Task: estimate the PBEsol+DMFT result for L12 SnNi₃ (#221).
Answer: Sommerfeld parameter γ 9.204 mJ/(mol K²)
In experiments on SnNi3 (P63/mmc), the Sommerfeld coefficient is 9 mJ/(mol K²) (from the heat capacity, on a polycrystal).

Task: estimate the PBEsol+DMFT result for Nb2RuCo3Si4 (P-4m2) (at 15 GPa).
Answer: Sommerfeld parameter γ 10.21 mJ/(mol K²)

Task: estimate the PBEsol+DMFT result for AlB2-type TiB₂ (#191).
Answer: Sommerfeld parameter γ 1.107 mJ/(mol K²)
Experiment gives it a Sommerfeld coefficient of 1.08 mJ/(mol K²).

Q: What does PBEsol+DMFT give for a (100)-oriented film of Y₂RhNiAl (~8 Å thick, indexed on the ordered crystal's axes, outermost Al replaced by Ga)?
A: The Sommerfeld parameter γ is 8.600 mJ/(mol K²).

Task: estimate the PBEsol+DMFT result for Fe₂Co₂Al₇ (#12).
Answer: Sommerfeld parameter γ 39.48 mJ/(mol K²)

Q: What does PBEsol+DMFT give for WCo₇ (#225) (ε_biax = +2% in the (001) plane, all other strains zero)?
A: The Sommerfeld parameter γ is 81.92 mJ/(mol K²).

Task: estimate the PBEsol+DMFT result for AlCo2 (Fd-3m).
Answer: Sommerfeld parameter γ 10.308 mJ/(mol K²)

Task: estimate the PBEsol+DMFT result for Cu₂PbS₂Te (#44).
Answer: Sommerfeld parameter γ 11.592 mJ/(mol K²)

Q: What does PBEsol+DMFT give for BaCo₆As₂ (#123) (+1.6% (001) biaxial strain)?
A: The Sommerfeld parameter γ is 148.86 mJ/(mol K²).

Task: estimate the PBEsol+DMFT result for Ni₅In (#65).
Answer: Sommerfeld parameter γ 48.540 mJ/(mol K²)

Q: What does PBEsol+DMFT give for ZrTiMn2Co2 (Imm2) (1 + 1 superlattice)?
A: The Sommerfeld parameter γ is 34.056 mJ/(mol K²).

Task: estimate the PBEsol+DMFT result for V4TeSe (Imma).
Answer: Sommerfeld parameter γ 16.794 mJ/(mol K²)

Q: What does PBEsol+DMFT give for HfTaNbC2 (Imm2) (-2% biaxial strain in the (001) plane)?
A: The Sommerfeld parameter γ is 3.395 mJ/(mol K²).

Task: estimate the PBEsol+DMFT result for HfVSn3S10 (P3m1).
Answer: Sommerfeld parameter γ 58.02 mJ/(mol K²)

Task: estimate the PBEsol+DMFT result for a two-dimensional crystal of Ni₃GaTe₂ (double layer, interlayer rotation 180°, Te at the Ga top site).
Answer: Sommerfeld parameter γ 10.416 mJ/(mol K²)

Q: What does PBEsol+DMFT give for Na₂NiCuAs₂ (#187)?
A: The Sommerfeld parameter γ is 8.334 mJ/(mol K²).

Q: What does PBEsol+DMFT give for infinite-layer LaNiO₂ (external pressure of 5 GPa)?
A: The Sommerfeld parameter γ is 27.608 mJ/(mol K²).

Q: What does PBEsol+DMFT give for a (110)-oriented HfFeIrGa surface (#216) (thickness t = 8.7 Å)?
A: The Sommerfeld parameter γ is 38.452 mJ/(mol K²).

Task: estimate the PBEsol+DMFT result for CoIn₈ (#189).
Answer: Sommerfeld parameter γ 10.035 mJ/(mol K²)

Task: estimate the PBEsol+DMFT result for Zr₂Ir₂FeNiAl₂ (#115).
Answer: Sommerfeld parameter γ 15.592 mJ/(mol K²)

Q: What does PBEsol+DMFT give for PtTiGeSi (#99)?
A: The Sommerfeld parameter γ is 7.540 mJ/(mol K²).

Task: estimate the PBEsol+DMFT result for CaNi₂GeSi (#129).
Answer: Sommerfeld parameter γ 6.470 mJ/(mol K²)

Q: What does PBEsol+DMFT give for Ti₄CuAlN₂ (#187)?
A: The Sommerfeld parameter γ is 13.496 mJ/(mol K²).

Q: What does PBEsol+DMFT give for Y₂CoNi₄Si₃ (#115) (external pressure of 4 GPa)?
A: The Sommerfeld parameter γ is 40.13 mJ/(mol K²).

Q: What does PBEsol+DMFT give for PtPdSi₂ (#123)?
A: The Sommerfeld parameter γ is 3.332 mJ/(mol K²).

Task: estimate the PBEsol+DMFT result for Co2Ag (I4/mmm).
Answer: Sommerfeld parameter γ 96.75 mJ/(mol K²)

Q: What does PBEsol+DMFT give for a (100)-oriented SrRh₂Zn₂ surface (#139) (thickness t = 4.3 Å)?
A: The Sommerfeld parameter γ is 5.330 mJ/(mol K²).

Q: What does PBEsol+DMFT give for VO₂ (#194)?
A: The Sommerfeld parameter γ is 19.143 mJ/(mol K²).

Task: estimate the PBEsol+DMFT result for VMo3S7Se (P3m1).
Answer: Sommerfeld parameter γ 12.41 mJ/(mol K²)

Q: What does PBEsol+DMFT give for TiGaAl₂ (#139) (in the unit cell of ZrGaAl₂)?
A: The Sommerfeld parameter γ is 4.372 mJ/(mol K²).

Q: What does PBEsol+DMFT give for RuNi2Pt2Pd (P4/mmm)?
A: The Sommerfeld parameter γ is 33.468 mJ/(mol K²).

Q: What does PBEsol+DMFT give for CaPdN (#123)?
A: The Sommerfeld parameter γ is 4.086 mJ/(mol K²).